Within r²SCAN, Y8As3PS3 in R-3m is found to have an elastic constant C11 of 146 GPa, an elastic constant C12 of 40.2 GPa, an elastic constant C13 of 54.1 GPa, an elastic constant C33 of 135 GPa, an elastic constant C44 of 63.9 GPa and an elastic constant C14 of -16.8 GPa.
Within r²SCAN, InPd2Ge in P21/m is found to have an elastic constant C11 of 147 GPa, an elastic constant C12 of 108 GPa, an elastic constant C13 of 111 GPa, an elastic constant C22 of 192 GPa, an elastic constant C23 of 79.3 GPa and an elastic constant C33 of 134 GPa.
Within r²SCAN, Rh6WZr in P4/mmm is found to have a CIE L* of 84, a CIE 1976 a* coordinate of 1, a CIELAB b* of 2 and a C* (CIELAB color) of 2.
Ag5Cr2F12 in C2/m was studied in r2SCAN+U shifted to the HSE06 gap, where its absorption threshold for vertical transitions at α = 10 μm⁻¹ equals 1.98 eV and its ideal solar cell efficiency η (thickness L = 0.5 μm, direct absorption) equals 22.1 %.
Sc2TiO5 in Cmc21 (at 600 K) was studied in r²SCAN, where its median MFP of heat-carrying phonons equals 21 nm, its κ-weighted median phonon speed equals 4.2 km/s and its median τph (heat carriers) equals 3.7 ps.
Within r²SCAN, CaBa3Sb2O6 in P-3m1 is found to have an unscreened Drude plasma energy of 2.15 eV, a smallest principal Drude plasma energy ħω_p of 0.78 eV, a lowest volume plasmon energy Ep of 1.24 eV, a transparency window width above the plasmon energy of 0.00 eV and a percentage of solar radiation absorbed by an opaque slab of 72 %.
Within r²SCAN, BaSr2MoN4 in Pmn21 is found to have a shear modulus of 18.2 GPa, a modulus of elasticity of 50.4 GPa, a Poisson ratio of 0.38, a crystallographic density Dx of 4.76 g cm⁻³, a bulk modulus B of 67.8 GPa and a universal anisotropic index of 1.8.
Holes in scheelite NbLaO4 was studied in r2SCAN with spin–orbit coupling, where its Seebeck coefficient (1e+18 cm⁻³ doping, 300 K) equals 777 μV/K, its Seebeck coefficient (1e+19 cm⁻³ doping, 300 K) equals 579 μV/K, its Seebeck coefficient (1e+20 cm⁻³ doping, 300 K) equals 381 μV/K and its Seebeck coefficient (1e+21 cm⁻³ doping, 300 K) equals 186 μV/K.
K4SSe in P4/mmm was studied in PBEsol, where its static εr equals 6.
BeCu2GeS4 in I-42m was studied in r²SCAN, where its static εr equals 10.
Within r2SCAN+rVV10, sinoite (Si2ON2) is found to have an atomic volume of 12 Å³/atom. Experimentally, it has a volume of 11.82 Å³/atom (diffraction).
SnSrO3 in R-3 was studied in r²SCAN, where its static εr equals 10. In the lab, SnSrO3 (perovskite, Pnma) shows a static permittivity of 18 (ceramic, 293 K, at 1 MHz).
Within HSE06, the (10-10) surface plane of In3PdRu2Sc3 in P-62m (6.6 Å slab) (remark: doubtful: it includes the strain energy of another functional's geometry) is found to have a surface energy σ of 1.5 J/m².
Within r²SCAN, Zn5Te4S in I-4 (temperature: 300) is found to have a r2SCAN-BTE phonon thermal conductivity at 300 K, maximised over all directions of 10.11 W/m·K, an average LTC at 300 K excluding isotope scattering, from r2SCAN Boltzmann transport calculations of 10.24 W/m·K, a four-phonon (4ph) share of scattering among the phonons responsible for heat transport at 300 K from the Peierls–Boltzmann equation in r2SCAN of 14.8 %, a phonon MFP at 50% of cumulative κL at 300 K from the Boltzmann transport equation with r2SCAN of 170.1 nm, an aa component of the lattice thermal conductivity tensor at 300 K (BTE with r2SCAN force constants) of 10.11 W/m·K and a lattice thermal cond. κ_latt ∥ b (T = 300 K, r2SCAN, Boltzmann eq.) of 10.11 W/m·K.
Within r²SCAN, Ir3NiMg2Ge4 in P-4m2 is found to have a bulk modulus B0 of 148 GPa.
Within r²SCAN, AgY2 in Cmcm is found to have a density of states at the Fermi energy of 0.90 per eV per atom.
Ba2LuNbO6 in Fm-3m was studied in HSE06, where its enthalpy of formation equals -3.2 eV per atom.
Cu4Co3Hf2 in Fmmm was studied in r²SCAN, where its average Bader charge of Hf equals 1.62 e, its average Bader charge of Co equals -0.46 e and its average Bader charge of Cu equals -0.47 e.
Within r2SCAN with spin–orbit coupling, n-type carriers in URh2O6 in P42/mnm (remark: The undoped crystal's own electrons and holes change the coefficient by 10 μV/K or more up to 10¹⁸ per cm³ at 300 K, up to 10²⁰ at 600 K and up to 10²¹ at 900 K, and the second set's often at heavier doping and lower temperature too. Those values, of which some even have their sign reversed, hang on the gap, and on giving electrons and holes the same relaxation time. r2SCAN usually makes a gap too narrow. HSE06 gives these bands a gap of 1.96 eV; The electrons are so heavy that they may hop rather than move in bands, which the calculation assumes) is found to have a Seebeck coefficient (1e+18 cm⁻³ doping, 300 K) of -758 μV/K, a Seebeck coefficient (1e+19 cm⁻³ doping, 300 K) of -601 μV/K, a Seebeck coefficient (1e+20 cm⁻³ doping, 300 K) of -403 μV/K and a Seebeck coefficient (1e+21 cm⁻³ doping, 300 K) of -202 μV/K.
Within r²SCAN, HfCuRbSe2S in Cmcm (calculated at 300 K) is found to have an intragranular κ_lat along the a axis (grain size 100 nm) of 2.4 W/m·K, a lattice contribution to the thermal conductivity along b within one grain of size 100 nm of 0.45 W/m·K and a lattice thermal conductivity κL of an individual 100 nm crystallite along the c axis of 2.3 W/m·K.
ε-GaSe(0001) deposited on SnS2(0001) was studied in r2SCAN+rVV10, where its interface separation energy equals 0.271 J/m², its closest atomic contact across the interface equals 3.77 Å and its interface dipole potential equals -0.0685 eV.
Within r2SCAN+U, PaCoLiO4 in Imma is found to have a Li–O nearest-neighbor distance of 1.93 Å, a Pa–O nearest-neighbor distance of 2.10 Å and a Co–O nearest-neighbor distance of 2.12 Å.
Pt2HfS6 in C2/m was studied in rVV10, where its hole eff. mass (directional harmonic avg.) equals 1.227 m0.
Bi5AuCa8 in I-4 was studied in r2SCAN+rVV10 shifted to the HSE06 gap, where its refractive index perpendicular to the c axis at 589 nm equals 4.19 and its refractive index n in the crystallographic c direction at λ = 589 nm equals 4.11.